For hydrogen (H), the first ionization potential is 13.60 eV. The first ionization potential of helium (He) is 24.59 eV. The element lithium (Li) has a first ionization potential of 5.39 eV. The first ionization potential of beryllium (Be) is 9.32 eV. The first ionization potential of the boron (B) atom is 8.30 eV. For carbon (C), the first ionization potential is 11.26 eV. The first ionization potential of nitrogen (N) is 14.53 eV. What is the first ionization potential of oxygen (O)? It is 13.62 eV. Fluorine (F) has a first ionization potential of 17.42 eV. Neon (Ne) has a first ionization potential of 21.56 eV.